According to HSE06@PBE, a (100) slab of Zn₄Se₂TeS (I4̄2m) (8.5 Å slab) has a calculated smallest direct gap of 1.331 eV.
According to PBE0@PBE, dolomite-type SrB₂SnO₆ has a calculated smallest direct gap of 6.970 eV.
At the GW (G₀W₀@LDA) level, Cu2O (Pn-3m) shows a calculated smallest direct gap of 1.384 eV. When it is measured, the band gap is 2.0 eV (cuprite).
According to GW (G₀W₀@PBE), KSnAs (P6₃mc) has a calculated smallest direct gap of 0.811 eV.
At the r²SCAN+rVV10 level, LaLuO₃ (lanthanum lutetium oxide) (P3m1) (biaxially strained by +1.5% in the (0001) plane) shows a calculated smallest direct gap of 4.853 eV. Measurements on unstrained LaLuO3 (perovskite, Pnma) find an optical gap of 5.6 eV.
At the HSE06@PBE level, hexagonal sodium antimonide (P6₃/mmc) shows a calculated smallest direct gap of 1.019 eV. In the lab, it shows a band gap of 1.1 eV (hexagonal, n-type photocathode).
According to DFT (PBEsol), CaCd2As2 (P-3m1) (on the lattice of CaCd2P2) has a calculated smallest direct gap of 0.472 eV.
According to HSE06@PBE, K₂Pt (Fm3̄m) has a calculated smallest direct gap of 2.768 eV.
According to PBE+D3(BJ), BN (F-43m) (-4.5% biaxial strain in the (001) plane) has a calculated smallest direct gap of 8.825 eV. As measured, BN (hexagonal (layered), P63/mmc) has a smallest direct gap of 6.42 eV (film, 300 K, photocurrent excitation spectroscopy).
At the GW (G₀W₀@PBE) level, GeSi5 (C2/m) (+2% uniaxial strain along [010]) shows a calculated smallest direct gap of 1.069 eV.
At the RPBE level, AgLiTaNbO₆ (R3) shows a calculated smallest direct gap of 2.300 eV.
At the HSE06@PBE level, a sheet of Bi5SbSeTe8 (-2% biaxial strain in its plane) shows a calculated smallest direct gap of 1.563 eV.
At the HSEsol level, CdZnO₂ (P3m1) (biaxially strained by +2.4% in the (0001) plane) shows a calculated smallest direct gap of 1.404 eV.
At the PBE0@PBE level, carobbiite (potassium fluoride) shows a calculated smallest direct gap of 9.202 eV. In experiments on KF (Fm-3m), the optical gap is 9.8 eV (lowest absorption peak).
According to DFT-LDA, Cd₂BeSe₃ (I4̄m2) has a calculated smallest direct gap of 1.015 eV.
According to mBJ, wurtzite CdTe (P63mc) has a calculated smallest direct gap of 1.881 eV. In the lab, CdTe (P63mc) shows a band gap of 1.47 eV (film, UV-Vis absorption).
At the PBEsol0 level, CsICl₂ (cesium dichloroiodide) (R3̄m) shows a calculated smallest direct gap of 4.240 eV.
At the DFT (PBE) level, Ge3Si2 (R3m) (-2.4% biaxial strain in the (0001) plane) shows a calculated smallest direct gap of 0.650 eV.
According to DFT (PBE), ScGaAl₂N₄ (Pm) (under +5.4% shear between [001] and [010]) has a calculated smallest direct gap of 3.201 eV.
At the DFT (PBE) level, Na2Te (Fm-3m) shows a calculated smallest direct gap of 2.041 eV.
According to HSE06@PBE, B1 strontium sulfide (4 GPa) has a calculated smallest direct gap of 3.844 eV. Measurements on SrS (NaCl structure, Fm-3m) at ambient pressure find a smallest direct gap of 4.83 eV (2 K, at X).
According to DFT (PBE), vacancy-ordered double perovskite cesium platinum iodide has a calculated smallest direct gap of 0.661 eV. Measurements on it find an optical gap of 1.3 eV (powder, UV-vis-NIR with integrating sphere).
According to PBE0@PBE, layered lithium niobite (biaxially strained by +2% in the (0001) plane) has a calculated smallest direct gap of 2.958 eV.
At the HSE06@PBE level, B₂NP (I4̄2d) (biaxially strained by +1.5% in the (110) plane) shows a calculated smallest direct gap of 3.288 eV.
According to HSE06@PBE, LiAsF₆ (lithium hexafluoroarsenate) (R3̄) (same cell size and shape as LiPF₆) has a calculated smallest direct gap of 8.013 eV.
According to DFT-LDA, KSc₂AgO₄ (C2/m) (+3% [100] uniaxial strain, lateral dimensions fixed) has a calculated smallest direct gap of 2.553 eV.
According to HSE06@PBE, Mg₃NF₃ (Pm3̄m) (biaxially strained by -1.2% in the (111) plane) has a calculated smallest direct gap of 5.338 eV.
At the GW (G₀W₀@PBE) level, ScYGaN₃ (P3m1) shows a calculated smallest direct gap of 2.591 eV.
According to HSE06@PBE, cubic LAO (Pm3̄m) (biaxially strained by +0.8% in the (001) plane) has a calculated smallest direct gap of 5.227 eV. In experiments on unstrained LaAlO3 (R-3c), the band gap is 5.6 eV (single crystal, optical measurement).
At the optB86b-vdW level, a two-dimensional (2D) nanosheet of 2H-tin disulfide (P3̄m1) (3-layer-thick film) shows a calculated smallest direct gap of 1.664 eV. Experimentally, bulk SnS2 (CdI2 type (C6), P-3m1) has a smallest direct gap of 2.88 eV (direct transition, optical absorption).
According to r²SCANh, TiSiC2 (P3m1) (at 6 GPa) has a calculated smallest direct gap of 2.240 eV.
According to DFT-LDA, GaInN₂ (P3m1) has a calculated smallest direct gap of 0.365 eV. In the lab, In0.5Ga0.5N (alloy, wurtzite, P63mc) shows a band gap of 1.75 eV (film, 295 K, optical absorption).